Simulation summary

Compound & Space group & Case & Functional & Remark & Result & experimental value \\
\hline
hexagonal Li$_{3}$P & P6$_{3}$/mmc, #194 & - & TASK & - & mean electron mass 0.32 electron masses & - \\
Mg3 O8 & R-3m, #166 & - & r2SCAN meta-GGA & - & energy of formation -1.39 eV per atom & - \\
B1 N1 & P-6m2, #187 & - & rev-vdW-DF2 & - & volume 8.9 Å³ per atom & B1 N1 (F-43m): volume 5.91 Å³/atom (diffraction) \\
Cd2 Hg2 Sr1 & I4/mmm, #139 & - & r2SCAN+rVV10 & - & energy of formation -0.37 eV per atom & - \\
TaB & Cmcm & - & r2SCAN meta-GGA & - & volume 11.2 Å³ per atom & volume 11.21 Å³/atom (diffraction) \\
hexagonal close-packed Lu & - & - & DFT (PBEsol) & without LO-TO splitting & top optical phonon 127 cm⁻¹ & - \\
Cr2 Ni3 O6 & C2/m, #12 & transition: Curie & r2SCAN+U fit to orders & - & Curie-Weiss temperature by the fit to orders 95 K & - \\
Au1 Cs1 & Pm-3m, #221 & under 1.5 GPa & DFT (PBEsol) & - & shear modulus (Hill average) 9.64 GPa; Young's modulus (Hill average) 25.35 GPa; elastic constant C11 28.79 GPa; elastic constant C12 19.80 GPa; elastic constant C44 15.96 GPa & - \\
Co1 Pd1 & Pmmm, #47 & (110) surface plane, 6.4 Å thick film & DFT (PBEsol) & - & net moment 1.10 μB per atom & - \\
Al1 Sc2 Zn3 & R-3m, #166 & - & DFT (PBE) & - & density 5.02 g/cm³; energy above competing phases 9 meV/atom; cohesive energy 2.89 eV/atom; states at Fermi level 0.94 per eV per atom & - \\
zinc-blende GaN & - & uniaxially strained by +0.5% along [111] & DFT (PBEsol) & - & calculated smallest direct gap 1.693 eV & unstrained GaN (zincblende, F-43m): band gap 3.3 eV (low temperature) \\
V2SiO4 & Fd-3m & - & PBE+U & - & largest atomic moment 2.16 μB; magnetisation 0.00 T; lead of parallel spins over the best other order -299 meV per magnetic atom & - \\
Ge1 I2 & P6$_{3}$mc, #186 & - & r2SCAN meta-GGA & - & electronic permittivity 7.26 & - \\
CdS & Pm-3n & - & r2SCAN meta-GGA & - & volume 31.5 Å³ per atom & CdS (F-43m): volume 24.81 Å³/atom (diffraction) \\
B6 Pr1 & Pm-3m, #221 & - & r2SCAN meta-GGA & - & density 4.82 g/cm³; energy above competing phases -117 meV/atom; states at Fermi level 0.11 per eV per atom & density 4.83 g/cm³ (nominal MB6, borothermal reduction, pycnometry) \\
Al1 Cu1 Ti2 & P3m1, #156 & - & DFT (PBE) & - & calculated band gap 0.00 eV & - \\
NbWMo2S8 & Pmm2 & - & optB88-vdW & - & calculated band gap 0.00 eV & - \\
Ru2 Si1 Ti1 & P4/mmm, #123 & - & PET-OMAD-S (machine-learned potential) & - & transverse speed of sound in a polycrystal 3.935 km/s; elastic Debye temperature 553.0 K & - \\
CaSi2 & I4/mmm & - & DFT (PBEsol) & - & lowest optical phonon at the zone centre (negative if imaginary) 177.2 cm⁻¹ & - \\
Cs1 Mo2 Nb1 S6 & Pmm2, #25 & - & r2SCAN+rVV10 & - & volume 24.2 Å³ per atom & - \\
Na4 O5 W1 & I4, #79 & - & DFT (PBE) & - & density 4.46 g/cm³; energy above competing phases 13 meV/atom; cohesive energy 4.80 eV/atom & - \\
Ti2Cd & I4/mmm & - & PET-OMat-S (machine-learned potential) & - & volume 18.5 Å³ per atom & volume 18.36 Å³/atom (diffraction) \\
Ge1 Ir2 Ni2 Si3 & Pm, #6 & - & DFT (PBEsol) & - & density of states within about 0.4 eV of the Fermi level 0.327 states/eV per atom & - \\
Ho5 Mg3 P5 S2 & P3m1, #156 & - & r2SCAN meta-GGA & - & density 5.73 g/cm³; energy above competing phases 74 meV/atom; states at Fermi level 0.19 per eV per atom & - \\
AlBP2 & R3m & +1.6% uniaxial strain along [0001] & DFT (PBEsol) & - & mean transverse strain -0.322 % & - \\
B1 Ba3 Bi1 O3 & P-42$_{1}$m, #113 & - & r2SCAN+rVV10 & - & energy of formation -2.48 eV per atom & - \\
Hf2 Os3 Y1 & P4/mmm, #123 & - & r2SCAN meta-GGA & - & net moment 0.00 μB per atom & - \\
Al1 Cs2 Ga1 H4 & P2$_{1}$/m, #11 & - & r2SCAN meta-GGA & - & calculated band gap 1.06 eV & - \\
AuTeBr7 & P-1 & - & r2SCAN+D4 & - & density 4.73 g/cm³; energy above competing phases 14 meV/atom & - \\
N3 Ta1 Th1 & Pnma, #62 & - & DFT (PBE) & - & energy of formation -1.45 eV per atom & - \\
B2 Ir2 Pb1 & Fddd, #70 & - & DFT (PBE) & - & energy of formation -0.09 eV per atom & - \\
Li12SnSb3 & Pm-3m & - & r2SCAN meta-GGA & - & energy of formation -0.63 eV per atom & - \\